Experimental results

Cr2CoO4 (Fd-3m, powder, 1373 K): Excess Gibbs energy of mixing of CoCr2O4 and MnCr2O4 at the equimolar composition and 1100 °C, per mole of spinel, approximate, stated as the amount by which the measurement exceeds an almost ideal cation-distribution estimate (positive: mixing less favourable than ideal) by measurement -> value 900 J/mol
Al2CoO4 (Fd-3m, powder, 1373 K): Regular-solution parameter W of the excess Gibbs energy of mixing of CoAl2O4 and MnAl2O4 at 1100 °C, where G_excess = W x(1-x) per mole of Co1-xMnxAl2O4, fitted across the whole range of Mn in place of Co. Negative means that mixing is more favourable than in an ideal solution by measurement -> value -7490 J/mol
NiS2 (Pa-3, polycrystal, 38.2 K): Latent heat absorbed on warming through the first-order metal-to-insulator transition at 38.2 K, within the antiferromagnetic phase, in NiS1.48Se0.52 (26% of S replaced by Se) by measurement -> value 38 J/mol